Ca<sub>2</sub>CrRe<sub>2</sub>O<sub>12</sub> (#15), temperature: 300 by r2SCAN meta-GGA → κ<sub>L</sub>,c(300 K) from DFT (r2SCAN) + phonon BTE 1.15 W/m·K
chalcopyrite MgSnAs<sub>2</sub> (#122), temperature: 300 by r2SCAN+rVV10 → κ<sub>L</sub>,c(300 K) from DFT (r2SCAN) + phonon BTE 13.47 W/m·K, increase in lattice thermal conductivity on isotopic purification at 300 K (dispersion-corrected r2SCAN) 2.0 %
ZnSnP<sub>2</sub> (#115), temperature: 300, grain: 20 by r2SCAN meta-GGA → κ<sub>L</sub>,c(300 K) from DFT (r2SCAN) + phonon BTE 44.86 W/m·K [experimental value: ZnSnP2 (I-42d): thermal conductivity = 4.2 W/(m K) (polycrystal, 300 K, flash thermal diffusivity)]
W<sub>2</sub>Si<sub>3</sub>As<sub>3</sub>S<sub>4</sub> (#174), temperature: 300 by r2SCAN+rVV10 → κ<sub>L</sub>,c(300 K) from DFT (r2SCAN) + phonon BTE 1.45 W/m·K
CaZrO<sub>3</sub> (#148), temperature: 300 by r2SCAN meta-GGA → κ<sub>L</sub>,c(300 K) from DFT (r2SCAN) + phonon BTE 8.50 W/m·K [experimental value: CaZrO3 (Pnma): thermal conductivity = 4.6 W/(m K) (commercial dielectric ceramic grade)]
Al<sub>2</sub>TeS<sub>2</sub> (#9), temperature: 300 by r2SCAN meta-GGA → κ<sub>L</sub>,c(300 K) from DFT (r2SCAN) + phonon BTE 4.99 W/m·K
wurtzite CdSe (#186), temperature: 300 by r2SCAN+rVV10 → κ<sub>L</sub>,c(300 K) from DFT (r2SCAN) + phonon BTE 5.58 W/m·K [experimental value: thermal conductivity = 6.9 W/(m K) (hexagonal, point group 6mm, single crystal, along c, 293 K)]
MgAl<sub>2</sub>SiN<sub>4</sub> (#31), temperature: 300 by r2SCAN meta-GGA → κ<sub>L</sub>,c(300 K) from DFT (r2SCAN) + phonon BTE 107.44 W/m·K
RbBaSnNbO<sub>6</sub> (#216), temperature: 300 by r2SCAN meta-GGA → κ<sub>L</sub>,c(300 K) from DFT (r2SCAN) + phonon BTE 9.23 W/m·K
Mg5Sn3(CN2)2N6 (R-3m), temperature: 300 by r2SCAN meta-GGA → κ<sub>L</sub>,c(300 K) from DFT (r2SCAN) + phonon BTE 6.00 W/m·K
KGaSi<sub>7</sub>Te<sub>12</sub> (#1), temperature: 300 by r2SCAN meta-GGA → κ<sub>L</sub>,c(300 K) from DFT (r2SCAN) + phonon BTE 0.32 W/m·K
ZnBeS<sub>2</sub> (#160), temperature: 300 by r2SCAN+rVV10 → κ<sub>L</sub>,c(300 K) from DFT (r2SCAN) + phonon BTE 24.31 W/m·K, increase in lattice thermal conductivity on isotopic purification at 300 K (dispersion-corrected r2SCAN) 7.7 %